Simulation summary

compound; space group; case; theory; remark; result; lab value
ScHfN2; R-3m; neutral N vacancy; r2SCAN with the RPA's correction; -; formation energy of a neutral N vacancy including the random phase approximation correction 4.33 eV; -
Pr2PdGa7; P-4m2; (110) surface; DFT (r2SCAN); -; E_vac − EF 3.81 eV; -
Sc2IrPtGa4; Amm2; -; DFT (r2SCAN); -; "imaginary part of the dielectric constant due to interband transitions at 0.5 eV 49; imaginary part of the dielectric constant due to interband transitions at 0.75 eV 29; imaginary part of the dielectric constant due to interband transitions at 1 eV 24; imaginary part of the dielectric constant due to interband transitions at 1.25 eV 21; imaginary part of the dielectric constant due to interband transitions at 1.5 eV 24; imaginary part of the dielectric constant due to interband transitions at 2 eV 18"; -
Ti6MnCo5; Immm; -; DFT (r2SCAN); -; "d ln μ/d ln V of the magnetic moment μ 3.24; bulk modulus 161 GPa"; -
rosiaite-type calcium metaantimonate; -; O self-interstitial; r2SCAN with HSE06 band edges; -; full width at half maximum of the emission band at room temperature for electron capture at charge +1 0.86 eV; -
Ag2Au2SnSb; P4mm; -; DFT (r2SCAN); -; ΔHf -0.03 eV per atom; -
YbOs2; P63/mmc; -; DFT (r2SCAN); -; net magnetic moment μ 0.00 μB/atom; -
CoPO; P213; -; DFT (r2SCAN); -; average electron effective mass 1.79 mₑ; -
2H-MoS2; P63/mmc; Re on Mo's site next to a vacancy of S; hybrid DFT (HSE06); the donor level of Re_Mo is probably too deep; "binding energy for (Re_Mo-V_S) (q = +1) formed from Re_Mo (q = +1) + V_S (q = 0) (positive if bound) 0.07 eV; binding energy for (Re_Mo-V_S) (q = 0) formed from Re_Mo (q = +1) + V_S (q = -1) (positive if bound) 0.72 eV; binding energy for (Re_Mo-V_S) (q = -1) formed from Re_Mo (q = 0) + V_S (q = -1) (positive if bound) 0.93 eV"; -
PbZnCoF6; P-31c; -; r2SCAN+U; -; "Co-projected spin moment magnitude from a calculation with spin-orbit coupling 2.65 μB; net spin magnetic moment including spin–orbit interaction 3.00 μB per formula unit"; -
ScTi2Ni4Ge4; Immm; -; DFT (r2SCAN); -; "Re(ε) at 633 nm 8.0; optical dielectric constant (imaginary part, 633 nm) 24"; -
Rb6Sn5I6F10; C2/m; -; r2SCAN + SOC; -; r²SCAN energy gap with spin-orbit interaction 1.72 eV; -
Cd4SeS3; R3m; S vacancy, 3a site (0, 0, 0.56), most favorable growth conditions for the defect; r2SCAN+rVV10 with HSE06 band edges; further charges may be stable; "formation energy at the VBM for charge state +2 -0.33 eV; formation energy at the VBM for charge state 0 1.36 eV"; -
Rb2PbZnF6; Fm-3m; at 2.5 GPa; hybrid DFT (HSE06); -; calculated band gap 5.46 eV; -
NiPt2O2(AsO4); C2/c; -; r2SCAN+U; -; "d ln μ/d ln V of the magnetic moment μ 0.69; bulk modulus 164 GPa"; -
Mg3In4Al; I4/mmm; -; DFT (r2SCAN); metallic, and in good metals electrons carry most of the heat; "bulk modulus divided by modulus of rigidity 3.25; longitudinal sound velocity 3.63 km/s; transverse acoustic velocity 1.70 km/s; Debye sound velocity vD 1.91 km/s; Debye temp. 202 K; minimum lattice thermal conductivity κ_min 0.49 W/mK"; -
Gd3Ga5O12; Ia-3d; -; r2SCAN+D3; -; "rigidity modulus μ of the isotropic aggregate 87.5 GPa; isotropic Young's modulus 226 GPa; isotropic Poisson's ratio 0.288; elastic stiffness constant C11 290 GPa; elastic stiffness constant C12 121 GPa; elastic stiffness constant C13 121 GPa"; shear modulus 88.3 GPa (garnet, 298 K, Hill average of single-crystal stiffnesses), Young's modulus 225 GPa (single crystal, undoped), Poisson's ratio 0.28 (garnet, single crystal, average from measured elastic constants, Brillouin scattering), C11 287 GPa (garnet), C12 116 GPa (garnet)
BaAl2ZrO6; P-3m1; on the lattice of PbAl2ZrO6; DFT (r2SCAN); -; "mean nearest-neighbor separation 1.917 Å; avg. NN distance at the Ba site (6 neighbors) 2.553 Å"; -
copper difluoride; Cmce; -; HSE06+D3(BJ); -; atomic volume 11.5 Å³/atom; CuF2 (P21/c): volume 11.45 Å³/atom (diffraction)
Rh2IrAl; I4/mmm; -; hybrid DFT (HSE06); -; calculated band gap 0.00 eV; -
Gd2Ti2O5Te2; I4/mmm; -; hybrid DFT (HSE06); -; "largest local moment 6.93 μB; magnetization 0.00 T; energetic preference for ferromagnetism over the lowest-lying alternative ordering -2 meV per magnetic atom"; -
Zr3CoNiPtAl3; P-6; -; DFT (r2SCAN); -; "platinum 5d occupation number per atom 8.9; DOS-weighted average of E − EF over occupied Pt 5d states -4.09 eV; aluminum 3p occupation number per atom 2.4; DOS-weighted average of E − EF over occupied Al 3p states -2.98 eV"; -
lithium hexachlorohafnate; R-3; -; HSE06+D3; -; "cell parameter a 6.316 Å; lattice constant c 18.00 Å; theoretical density 3.246 g/cm³; mean nearest-neighbor separation 2.469 Å"; -
SrAuSn2; P2_1/m; -; DFT (r2SCAN); -; "shortest Au–Sn distance 2.68 Å; shortest Sr–Au distance 3.42 Å"; -
Hf6PtAl2(11-20) slab; P-62m; terminated by 2 Hf over Hf; DFT (r2SCAN); -; E_vac − EF 3.68 eV; -
P6_3mc AlN(10-10)/I4_1/a BaAu2O4(100) heterostructure; -; -; r2SCAN+rVV10 with HSE06 band edges; -; "valence band offset Ev(film) − Ev(substrate) -0.25 eV; conduction band offset Ec(film) − Ec(substrate) 2.39 eV"; -
epsilon-FeSi-type nickel monosilicide; -; Si-site Au, substituted fraction x = 1/16; hybrid DFT (HSE06); -; substitutional energy -0.34 eV; -
Ti2RuAl; Pmma; -; DFT (PBEsol); -; "modulus of rigidity (G) 57 GPa; modulus of elasticity 154 GPa"; -
Li2Sr6Cd; Fmmm; -; DFT (r2SCAN); -; calculated band gap 0.00 eV; -
BaRhP; P213; -; DFT (r2SCAN); -; "optical absorption per unit volume of a small spherical particle in water between 400 and 700 nm 17 μm²/μm³; optical absorption per unit volume of a small spherical particle in water between 700 and 1350 nm 6.9 μm²/μm³"; -
Ta3WS8; Ama2; -; r2SCAN+rVV10; -; "energy barrier for interlayer sliding 0.13 meV/Å²; interlayer sliding barrier (at the harder gap if there are two) 0.13 meV/Å²"; -
TaIrGe; F-43m; -; DFT (r2SCAN); -; "αe 0.221; conduction-band polaron binding energy 6.7 meV; electron polaron effective mass 0.30 mₑ; hole Fröhlich coupling constant 0.340; hole polaron binding energy 10 meV; m_pol (holes) 0.75 mₑ"; -